compound & space group & functional & result & lab value \\
\hline
MgInGa$_4$ & #71 & r2SCAN meta-GGA & plasma frequency 7.15 eV; rms Fermi velocity 10.8 ×10⁵ m/s; resistivity times mean free path 10.9 ×10⁻¹⁶ Ω m²; lowest plasma frequency 5.72 eV; highest plasma frequency 8.82 eV; resistivity times mean free path along best axis 7.99 ×10⁻¹⁶ Ω m² & - \\
CaLaMg$_2$ & #123 & r2SCAN meta-GGA & plasma frequency 2.25 eV; rms Fermi velocity 3.29 ×10⁵ m/s; resistivity times mean free path 34.8 ×10⁻¹⁶ Ω m²; lowest plasma frequency 1.84 eV; highest plasma frequency 2.90 eV; resistivity times mean free path along best axis 23.1 ×10⁻¹⁶ Ω m² & - \\
La3Os & Pnma & r2SCAN meta-GGA & plasma frequency 1.67 eV; rms Fermi velocity 1.74 ×10⁵ m/s; resistivity times mean free path 34.2 ×10⁻¹⁶ Ω m²; lowest plasma frequency 1.51 eV; highest plasma frequency 1.83 eV; resistivity times mean free path along best axis 28.2 ×10⁻¹⁶ Ω m² & - \\
BiTiS2 & R-3m & r2SCAN meta-GGA & plasma frequency 5.18 eV; rms Fermi velocity 6.32 ×10⁵ m/s; resistivity times mean free path 13.0 ×10⁻¹⁶ Ω m²; lowest plasma frequency 4.09 eV; highest plasma frequency 5.65 eV; resistivity times mean free path along best axis 11.5 ×10⁻¹⁶ Ω m² & - \\
Hf$_2$Pd$_2$Ge & #127 & r2SCAN meta-GGA & plasma frequency 4.03 eV; rms Fermi velocity 5.71 ×10⁵ m/s; resistivity times mean free path 17.6 ×10⁻¹⁶ Ω m²; lowest plasma frequency 2.66 eV; highest plasma frequency 5.89 eV; resistivity times mean free path along best axis 8.44 ×10⁻¹⁶ Ω m² & - \\
Au$_3$AlSn & #12 & r2SCAN meta-GGA & plasma frequency 5.53 eV; rms Fermi velocity 8.27 ×10⁵ m/s; resistivity times mean free path 14.1 ×10⁻¹⁶ Ω m²; lowest plasma frequency 4.79 eV; highest plasma frequency 5.99 eV; resistivity times mean free path along best axis 12.7 ×10⁻¹⁶ Ω m² & - \\
Sc$_4$NbCo$_5$ & #123 & r2SCAN meta-GGA & plasma frequency 2.69 eV; rms Fermi velocity 3.12 ×10⁵ m/s; resistivity times mean free path 24.0 ×10⁻¹⁶ Ω m²; lowest plasma frequency 1.36 eV; highest plasma frequency 3.15 eV; resistivity times mean free path along best axis 17.6 ×10⁻¹⁶ Ω m² & - \\
Zr2Nb4C3Sb3 & C2/c & r2SCAN meta-GGA & plasma frequency 3.04 eV; rms Fermi velocity 4.22 ×10⁵ m/s; resistivity times mean free path 24.3 ×10⁻¹⁶ Ω m²; lowest plasma frequency 2.80 eV; highest plasma frequency 3.42 eV; resistivity times mean free path along best axis 20.5 ×10⁻¹⁶ Ω m² & - \\
La4Sb2N2Se & C2/m & r2SCAN+rVV10 & plasma frequency 1.19 eV; rms Fermi velocity 3.14 ×10⁵ m/s; resistivity times mean free path 115 ×10⁻¹⁶ Ω m²; lowest plasma frequency 0.83 eV; highest plasma frequency 1.52 eV; resistivity times mean free path along best axis 76.5 ×10⁻¹⁶ Ω m² & - \\
ScPd$_5$Al & #123 & r2SCAN meta-GGA & plasma frequency 4.32 eV; rms Fermi velocity 5.82 ×10⁵ m/s; resistivity times mean free path 16.4 ×10⁻¹⁶ Ω m²; lowest plasma frequency 4.27 eV; highest plasma frequency 4.35 eV; resistivity times mean free path along best axis 15.6 ×10⁻¹⁶ Ω m² & - \\
In & #142 & r2SCAN meta-GGA & plasma frequency 7.55 eV; rms Fermi velocity 11.7 ×10⁵ m/s; resistivity times mean free path 10.7 ×10⁻¹⁶ Ω m²; lowest plasma frequency 7.51 eV; highest plasma frequency 7.64 eV; resistivity times mean free path along best axis 10.5 ×10⁻¹⁶ Ω m² & In (I4/mmm): plasma energy = 10.9 eV (unrestricted Drude plus two-Lorentz fit) \\
Ge2SbO6 & C2/c & r2SCAN meta-GGA & plasma frequency 1.31 eV; rms Fermi velocity 3.29 ×10⁵ m/s; resistivity times mean free path 95.3 ×10⁻¹⁶ Ω m²; lowest plasma frequency 0.95 eV; highest plasma frequency 1.72 eV; resistivity times mean free path along best axis 57.9 ×10⁻¹⁶ Ω m² & - \\
Eu$_4$Bi$_2$O & #139 & r2SCAN+rVV10 & plasma frequency 0.54 eV; rms Fermi velocity 2.33 ×10⁵ m/s; resistivity times mean free path 414 ×10⁻¹⁶ Ω m²; lowest plasma frequency 0.53 eV; highest plasma frequency 0.55 eV; resistivity times mean free path along best axis 401 ×10⁻¹⁶ Ω m² & - \\
Y$_2$AlB$_2$ & #65 & r2SCAN meta-GGA & plasma frequency 3.60 eV; rms Fermi velocity 5.00 ×10⁵ m/s; resistivity times mean free path 20.6 ×10⁻¹⁶ Ω m²; lowest plasma frequency 2.94 eV; highest plasma frequency 4.37 eV; resistivity times mean free path along best axis 14.3 ×10⁻¹⁶ Ω m² & - \\
CaSc$_4$Se$_5$ & #12 & r2SCAN meta-GGA & plasma frequency 3.06 eV; rms Fermi velocity 4.04 ×10⁵ m/s; resistivity times mean free path 22.6 ×10⁻¹⁶ Ω m²; lowest plasma frequency 2.17 eV; highest plasma frequency 4.02 eV; resistivity times mean free path along best axis 14.6 ×10⁻¹⁶ Ω m² & - \\
CaPtIn & #189 & r2SCAN meta-GGA & plasma frequency 3.90 eV; rms Fermi velocity 5.42 ×10⁵ m/s; resistivity times mean free path 19.2 ×10⁻¹⁶ Ω m²; lowest plasma frequency 3.79 eV; highest plasma frequency 4.12 eV; resistivity times mean free path along best axis 18.2 ×10⁻¹⁶ Ω m² & - \\
VNiGa$_2$ & #123 & r2SCAN meta-GGA & plasma frequency 2.97 eV; rms Fermi velocity 2.90 ×10⁵ m/s; resistivity times mean free path 18.5 ×10⁻¹⁶ Ω m² & - \\
BaPt2Ga & Pmmn & r2SCAN meta-GGA & plasma frequency 4.18 eV; rms Fermi velocity 7.17 ×10⁵ m/s; resistivity times mean free path 21.9 ×10⁻¹⁶ Ω m²; lowest plasma frequency 1.47 eV; highest plasma frequency 5.29 eV; resistivity times mean free path along best axis 14.8 ×10⁻¹⁶ Ω m² & - \\
Ba$_7$Al$_4$Ge$_9$ & #42 & r2SCAN meta-GGA & plasma frequency 1.56 eV; rms Fermi velocity 2.73 ×10⁵ m/s; resistivity times mean free path 62.8 ×10⁻¹⁶ Ω m²; lowest plasma frequency 0.98 eV; highest plasma frequency 2.31 eV; resistivity times mean free path along best axis 32.9 ×10⁻¹⁶ Ω m² & - \\
BaRhAuBi$_2$ & #11 & r2SCAN+rVV10 & plasma frequency 3.96 eV; rms Fermi velocity 6.11 ×10⁵ m/s; resistivity times mean free path 20.2 ×10⁻¹⁶ Ω m²; lowest plasma frequency 2.83 eV; highest plasma frequency 4.46 eV; resistivity times mean free path along best axis 16.3 ×10⁻¹⁶ Ω m² & - \\
Ac3SnN & Pm-3m & r2SCAN+rVV10 & plasma frequency 4.42 eV; rms Fermi velocity 6.22 ×10⁵ m/s; resistivity times mean free path 15.6 ×10⁻¹⁶ Ω m² & - \\
tetragonal Fe2B & I4/mcm & r2SCAN meta-GGA & plasma frequency 4.38 eV; rms Fermi velocity 3.61 ×10⁵ m/s; resistivity times mean free path 11.9 ×10⁻¹⁶ Ω m²; lowest plasma frequency 4.34 eV; highest plasma frequency 4.47 eV; resistivity times mean free path along best axis 10.4 ×10⁻¹⁶ Ω m² & - \\
NiCuSn$_2$ & #51 & r2SCAN meta-GGA & plasma frequency 5.83 eV; rms Fermi velocity 7.44 ×10⁵ m/s; resistivity times mean free path 11.3 ×10⁻¹⁶ Ω m²; lowest plasma frequency 4.91 eV; highest plasma frequency 6.52 eV; resistivity times mean free path along best axis 9.19 ×10⁻¹⁶ Ω m² & - \\
FeCo6 & C2/m & r2SCAN meta-GGA & plasma frequency 7.46 eV; rms Fermi velocity 5.23 ×10⁵ m/s; resistivity times mean free path 6.28 ×10⁻¹⁶ Ω m²; lowest plasma frequency 7.39 eV; highest plasma frequency 7.56 eV; resistivity times mean free path along best axis 6.03 ×10⁻¹⁶ Ω m² & - \\